Simulation summary

Pd2N2F3 [C2/m]
functional: r2SCAN+rVV10
Pugh ratio (K/G): 2.49
longitudinal wave velocity: 3.27 km/s
transverse speed of sound: 1.67 km/s
vm: 1.87 km/s
Debye temperature: 226 K
theoretical minimum κL: 0.60 W/(m·K)

WTe2 [#12]
functional: r2SCAN+rVV10
remark: metallic, and in good metals electrons carry most of the heat
Pugh ratio (K/G): 1.81
longitudinal wave velocity: 2.81 km/s
transverse speed of sound: 1.58 km/s
vm: 1.76 km/s
Debye temperature: 176 K
theoretical minimum κL: 0.37 W/(m·K)
observed: WTe2 (Pmn21): Debye temperature = 134 K (from the heat capacity)

Na2CdSnS4 [I-4]
functional: r2SCAN+rVV10
Pugh ratio (K/G): 3.78
longitudinal wave velocity: 3.37 km/s
transverse speed of sound: 1.49 km/s
vm: 1.68 km/s
Debye temperature: 169 K
theoretical minimum κL: 0.40 W/(m·K)

Hf4IrAg [#123]
functional: r2SCAN
remark: metallic, and in good metals electrons carry most of the heat
Pugh ratio (K/G): 2.41
longitudinal wave velocity: 3.94 km/s
transverse speed of sound: 2.03 km/s
vm: 2.28 km/s
Debye temperature: 251 K
theoretical minimum κL: 0.61 W/(m·K)

Ca2TaMoO6 [C2/m]
functional: r2SCAN+U
Pugh ratio (K/G): 2.21
longitudinal wave velocity: 6.84 km/s
transverse speed of sound: 3.63 km/s
vm: 4.06 km/s
Debye temperature: 522 K
theoretical minimum κL: 1.5 W/(m·K)

Sb2S6O21 [#2]
functional: r2SCAN+rVV10
Pugh ratio (K/G): 1.70
longitudinal wave velocity: 3.75 km/s
transverse speed of sound: 2.15 km/s
vm: 2.39 km/s
Debye temperature: 301 K
theoretical minimum κL: 0.80 W/(m·K)

WRuB [C2/m]
functional: r2SCAN
remark: metallic, and in good metals electrons carry most of the heat
Pugh ratio (K/G): 2.45
longitudinal wave velocity: 6.06 km/s
transverse speed of sound: 3.11 km/s
vm: 3.49 km/s
Debye temperature: 459 K
theoretical minimum κL: 1.3 W/(m·K)

MoPd2Au [#160]
functional: r2SCAN
remark: metallic, and in good metals electrons carry most of the heat
Pugh ratio (K/G): 7.65
longitudinal wave velocity: 4.08 km/s
transverse speed of sound: 1.36 km/s
vm: 1.55 km/s
Debye temperature: 184 K
theoretical minimum κL: 0.60 W/(m·K)

C9H10ClNO2 [#2]
functional: r2SCAN+rVV10
Pugh ratio (K/G): 2.92
longitudinal wave velocity: 3.85 km/s
transverse speed of sound: 1.86 km/s
vm: 2.09 km/s
Debye temperature: 294 K
theoretical minimum κL: 0.94 W/(m·K)

Ti3GaC [Cmcm]
functional: r2SCAN
remark: metallic, and in good metals electrons carry most of the heat
Pugh ratio (K/G): 1.37
longitudinal wave velocity: 7.63 km/s
transverse speed of sound: 4.64 km/s
vm: 5.13 km/s
Debye temperature: 633 K
theoretical minimum κL: 1.6 W/(m·K)

Ba3Sb2 [#164]
functional: r2SCAN+rVV10
Pugh ratio (K/G): 2.13
longitudinal wave velocity: 3.09 km/s
transverse speed of sound: 1.66 km/s
vm: 1.85 km/s
Debye temperature: 156 K
theoretical minimum κL: 0.29 W/(m·K)

La2Co3RuAs4 [#115]
functional: r2SCAN
remark: metallic, and in good metals electrons carry most of the heat
Pugh ratio (K/G): 1.82
longitudinal wave velocity: 5.25 km/s
transverse speed of sound: 2.95 km/s
vm: 3.29 km/s
Debye temperature: 380 K
theoretical minimum κL: 0.94 W/(m·K)

WPt3Zn2 [#123]
functional: r2SCAN
remark: metallic, and in good metals electrons carry most of the heat
Pugh ratio (K/G): 2.38
longitudinal wave velocity: 4.49 km/s
transverse speed of sound: 2.33 km/s
vm: 2.61 km/s
Debye temperature: 318 K
theoretical minimum κL: 0.85 W/(m·K)

La2MnIr4Ga3 [P-4m2]
functional: r2SCAN
remark: metallic, and in good metals electrons carry most of the heat
Pugh ratio (K/G): 3.31
longitudinal wave velocity: 4.13 km/s
transverse speed of sound: 1.92 km/s
vm: 2.16 km/s
Debye temperature: 241 K
theoretical minimum κL: 0.62 W/(m·K)

PtAsSe4 [#12]
functional: r2SCAN+rVV10
remark: metallic, and in good metals electrons carry most of the heat
Pugh ratio (K/G): 1.73
longitudinal wave velocity: 2.89 km/s
transverse speed of sound: 1.65 km/s
vm: 1.84 km/s
Debye temperature: 194 K
theoretical minimum κL: 0.44 W/(m·K)

Mo2Rh5Pt5 [#12]
functional: r2SCAN
remark: metallic, and in good metals electrons carry most of the heat
Pugh ratio (K/G): 2.05
longitudinal wave velocity: 5.38 km/s
transverse speed of sound: 2.93 km/s
vm: 3.26 km/s
Debye temperature: 398 K
theoretical minimum κL: 1.0 W/(m·K)

Ag5ZnIn [#123]
functional: r2SCAN
remark: metallic, and in good metals electrons carry most of the heat
Pugh ratio (K/G): 4.87
longitudinal wave velocity: 3.45 km/s
transverse speed of sound: 1.39 km/s
vm: 1.57 km/s
Debye temperature: 177 K
theoretical minimum κL: 0.50 W/(m·K)

Sc3Pd2Ag3 [#189]
functional: r2SCAN
remark: metallic, and in good metals electrons carry most of the heat
Pugh ratio (K/G): 2.75
longitudinal wave velocity: 4.40 km/s
transverse speed of sound: 2.18 km/s
vm: 2.44 km/s
Debye temperature: 274 K
theoretical minimum κL: 0.69 W/(m·K)

Ca3Ni4Si2 [#12]
functional: r2SCAN
remark: metallic, and in good metals electrons carry most of the heat
Pugh ratio (K/G): 2.26
longitudinal wave velocity: 5.41 km/s
transverse speed of sound: 2.85 km/s
vm: 3.19 km/s
Debye temperature: 364 K
theoretical minimum κL: 0.91 W/(m·K)

Rb2Y2NpSe6 [#12]
functional: r2SCAN+rVV10
Pugh ratio (K/G): 1.68
longitudinal wave velocity: 3.44 km/s
transverse speed of sound: 1.98 km/s
vm: 2.20 km/s
Debye temperature: 205 K
theoretical minimum κL: 0.40 W/(m·K)

YB3O6 [#72]
functional: r2SCAN
Pugh ratio (K/G): 2.42
longitudinal wave velocity: 8.07 km/s
transverse speed of sound: 4.17 km/s
vm: 4.67 km/s
Debye temperature: 649 K
theoretical minimum κL: 2.0 W/(m·K)

FeCo4Pt3 [Immm]
functional: r2SCAN
remark: metallic, and in good metals electrons carry most of the heat
Pugh ratio (K/G): 2.38
longitudinal wave velocity: 4.96 km/s
transverse speed of sound: 2.57 km/s
vm: 2.88 km/s
Debye temperature: 366 K
theoretical minimum κL: 1.0 W/(m·K)

K2NaMoF6 [#225]
functional: r2SCAN+U
Pugh ratio (K/G): 1.92
longitudinal wave velocity: 4.92 km/s
transverse speed of sound: 2.73 km/s
vm: 3.04 km/s
Debye temperature: 364 K
theoretical minimum κL: 0.93 W/(m·K)

CaC6 [P63/mmc]
functional: r2SCAN
remark: metallic, and in good metals electrons carry most of the heat
Pugh ratio (K/G): 1.53
longitudinal wave velocity: 11.1 km/s
transverse speed of sound: 6.56 km/s
vm: 7.27 km/s
Debye temperature: 993 K
theoretical minimum κL: 2.8 W/(m·K)
observed: CaC6 (R-3m): Debye temperature = 598 K (calorimetric, relaxation calorimetry)

Gd2CBr [#194]
functional: r2SCAN
remark: metallic, and in good metals electrons carry most of the heat
Pugh ratio (K/G): 1.55
longitudinal wave velocity: 4.12 km/s
transverse speed of sound: 2.43 km/s
vm: 2.69 km/s
Debye temperature: 288 K
theoretical minimum κL: 0.64 W/(m·K)

h-BN
functional: r2SCAN+rVV10
Pugh ratio (K/G): 1.47
longitudinal wave velocity: 10.9 km/s
transverse speed of sound: 6.50 km/s
vm: 7.19 km/s
Debye temperature: 1032 K
theoretical minimum κL: 3.1 W/(m·K)
observed: longitudinal speed of sound = 5.03 km/s (hexagonal), Debye temperature = 598 K (hexagonal, calorimetric, two-dimensional Debye model, below about 66 K); BN (zincblende, F-43m): transverse speed of sound = 10780 m/s (orientational average, from measured elastic moduli)

Y5Ru4Ag [P4/mmm]
functional: r2SCAN
remark: metallic, and in good metals electrons carry most of the heat
Pugh ratio (K/G): 2.32
longitudinal wave velocity: 4.54 km/s
transverse speed of sound: 2.38 km/s
vm: 2.66 km/s
Debye temperature: 290 K
theoretical minimum κL: 0.69 W/(m·K)

Ag3FeF8 [#1]
functional: r2SCAN+U
Pugh ratio (K/G): 3.57
longitudinal wave velocity: 3.23 km/s
transverse speed of sound: 1.46 km/s
vm: 1.64 km/s
Debye temperature: 192 K
theoretical minimum κL: 0.53 W/(m·K)

BaMg2GeSi [#107]
functional: r2SCAN
remark: metallic, and in good metals electrons carry most of the heat
Pugh ratio (K/G): 1.19
longitudinal wave velocity: 5.23 km/s
transverse speed of sound: 3.30 km/s
vm: 3.63 km/s
Debye temperature: 373 K
theoretical minimum κL: 0.79 W/(m·K)

La2Y3Ir2 [C2/m]
functional: r2SCAN
remark: metallic, and in good metals electrons carry most of the heat
Pugh ratio (K/G): 1.93
longitudinal wave velocity: 3.15 km/s
transverse speed of sound: 1.74 km/s
vm: 1.94 km/s
Debye temperature: 189 K
theoretical minimum κL: 0.40 W/(m·K)

Ca2Au5Si2 [#123]
functional: r2SCAN
remark: metallic, and in good metals electrons carry most of the heat
Pugh ratio (K/G): 8.32
longitudinal wave velocity: 3.14 km/s
transverse speed of sound: 1.01 km/s
vm: 1.15 km/s
Debye temperature: 128 K
theoretical minimum κL: 0.40 W/(m·K)

Ca5Mg4In [#123]
functional: r2SCAN
remark: metallic, and in good metals electrons carry most of the heat
Pugh ratio (K/G): 1.62
longitudinal wave velocity: 4.83 km/s
transverse speed of sound: 2.81 km/s
vm: 3.11 km/s
Debye temperature: 296 K
theoretical minimum κL: 0.59 W/(m·K)